DFT-r2SCAN predicts that CrCo3AgS5 (space group No. 160) has a density of 4.41 g/cm³, an energy above competing phases of 40 meV/atom and a cohesive energy of 4.11 eV/atom. DFT-PBEsol predicts that LiGe (space group P4/mmm) has a volume of 15 Å³/atom. As measured, LiGe (I41/a) has a volume of 17.23 Å³/atom (293 K, diffraction).